Simulation summary

Q: What does r2SCAN give for a (01-15) slab of rhombohedral Mg2B2N (space group R-3m, rhombohedral)?
A: The E_vac − EF is 3.88 eV.

Q: What does a hybrid's calculation of manganese's light (HSE06 ΔSCF on r2SCAN+U's structure, scaled to measurement) give for rhombohedral ZnZrF6 (zinc fluorozirconate) (space group R-3, rhombohedral)?
A: The emission energy Eem of Mn²⁺ is 2.19 eV.

Task: estimate the r2SCAN+SOC result for orthorhombic AgPtPS2 (space group Cmc21, orthorhombic).
Answer: energy separation of the spin-split valence bands 0.00 meV, spin-splitting coefficient αVB 0.10 eV Å and magnitude of the conduction-band spin splitting 7 meV

Q: What does r2SCAN+U give for MnCrSnO6 (space group P42nm) (at 600 K)?
A: The median free path of the heat carriers is 24 nm, the median speed of heat-carrying phonons is 4.0 km s⁻¹ and the median relaxation time τ of the heat carriers is 5.3 ps.

Q: What does r2SCAN+U+rVV10 give for orthorhombic Tl2VBr5 (space group Cmcm, orthorhombic)?
A: The critical temperature for antiferromagnetic order is 5.5 K, the TMF is 7.7 K, the Curie-Weiss temperature θCW is -0.81 K and the spin-wave bandwidth is 2.7 meV.

Q: What does r2SCAN+rVV10 give for monoclinic Cs2RbGe2Cl7 (space group C2/m, monoclinic)?
A: The mean atomic volume is 31.7 Å3/atom.

Q: What does r2SCAN+rVV10 give for orthorhombic K2CoS2 (space group Ibam, orthorhombic) (for T = 300 K)?
A: The phonon frequency below which 50% of the heat is carried for a grain size of 100 nm is 53 cm-1 and the phonon frequency below which 90% of the heat is carried for a grain size of 100 nm is 124 cm-1.

Q: What does r2SCAN+U shifted to the HSE06 gap give for rhombohedral LiAgMn2Cl6 (space group R3, rhombohedral)?
A: The RI at 589 nm (polarization ⊥ c) is 1.87 and the refractive index along the c axis at 589 nm is 1.86.

Task: estimate the r2SCAN result for tetragonal Ta14Pt (space group P42/mnm, tetragonal).
Answer: mean net atomic charge of Ta from Bader analysis 0.15 e and mean net atomic charge of Pt from Bader analysis -2.14 e

Q: What does r2SCAN+rVV10 give for orthorhombic Rb2Ce2Se5 (space group Cmce, orthorhombic)?
A: The energy above the hull (EAH) is 50 meV per atom, the cohesive energy (E_coh) is 4.41 eV per atom and the crystallographic density Dx is 5.28 g cm⁻³.

Q: What does PET-MAD-S 1.6 (machine-learned potential) give for monoclinic Cd3N2 (cadmium nitride) (space group C2/m, monoclinic)?
A: The min. optical phonon freq. at Γ (imag. as negative) is 41.43 cm-1.

Q: What does r2SCAN+rVV10 give for Rb2La2USe6 (space group C2/m)?
A: The electron effective mass for density of states calculations is 13 m₀, the effective density of states in the conduction band at 300 K is 1.2e+21 per cm³, the energy separation to the next conduction band of the same spin is 0.15 eV, the hole DOS effective mass is 18 m₀, the hole effective density of states (Nv) at 300 K is 2e+21 per cm³ and the VB1–VB2 splitting in the spin channel of the VBM is 0.00 eV.

Task: estimate the r2SCAN result for trigonal SrLaPt2Zn2 (space group P-3m1, trigonal).
Answer: average volume of strontium atoms by Bader partitioning 19.5 Å^3, average volume of lanthanum atoms by Bader partitioning 21.1 Å^3, average volume of platinum atoms by Bader partitioning 30.6 Å^3 and average volume of zinc atoms by Bader partitioning 18.2 Å^3

Q: What does r2SCAN give for Bi3OsO8 (space group P-1)?
A: The energy above the hull (EAH) is 0.0 meV per atom, the cohesive energy (E_coh) is 4.36 eV per atom, the crystallographic density Dx is 9.53 g cm⁻³ and the spin-orbit-corrected formation energy per atom is -1.099 eV per atom.

Q: What does r2SCAN+rVV10 give for a CaO2H2(0001) (P-3m1)/BN(110) (F-43m) stack?
A: The work of separation W_sep is 0.340 J m-2, the shortest interatomic distance across the interface is 1.94 Å and the interfacial dipole shift is -0.612 eV.

Q: What does r2SCAN+rVV10 give for C11H15AgCl2N2O6S (space group P21)?
A: The shortest O–H bond length is 0.97 Å, the shortest N–H bond length is 1.01 Å, the shortest C–H bond length is 1.08 Å, the shortest C–N bond length is 1.34 Å, the closest C–C contact distance is 1.38 Å and the shortest O–S bond length is 1.45 Å.